| Compound | Symmetry | experimental value | Method | Remark | Result |
|---|---|---|---|---|---|
| CsH2PO2 | #62 | - | an optimally tuned hybrid (PBE-based, with a spin-orbit correction) | - | calculated excess of the least direct gap over the band gap, by the optimally tuned hybrid 0.09 eV |
| Si0.7Sc0.3O1.13N0.48/GaN stack | - | - | r2SCAN with hybrid band edges | a learned potential made the glass | hole barrier 0.423 eV |
| HgSe | #62 | HgSe (F-43m): band gap = 0.0 eV (zero-gap material) | HSE06 hybrid DFT | - | calculated least direct gap 0.79 eV; calculated band gap with spin-orbit coupling 0.77 eV; calculated least direct gap with spin-orbit coupling 0.77 eV |
| InRhTi2 | #123 | - | r2SCAN meta-GGA | - | electrons per atom (filled shells, In 5p) 2.5; band centre from the Fermi level (filled shells, In 5p) -3.21 eV |
| TaCs2F7 | #15 | - | r2SCAN meta-GGA | - | formation energy -3.45 eV/atom |
| Al3Ir3TiHf2Mg3 | #44 | - | GGA-PBEsol | without LO-TO splitting | highest zone-center phonon frequency 385 cm-1 |
| Ti5H6 | #71 | - | r2SCAN meta-GGA | - | states at the Fermi level per eV per atom of its element (Ti 3d) 0.86; states at the Fermi level per eV per atom of its element (H 1s) 0.005 |
| YNaS2 | #166 | volume = 22.49 Å³/atom (302 K, diffraction) | HSE06 hybrid DFT | - | volume 22.6 Å³/atom |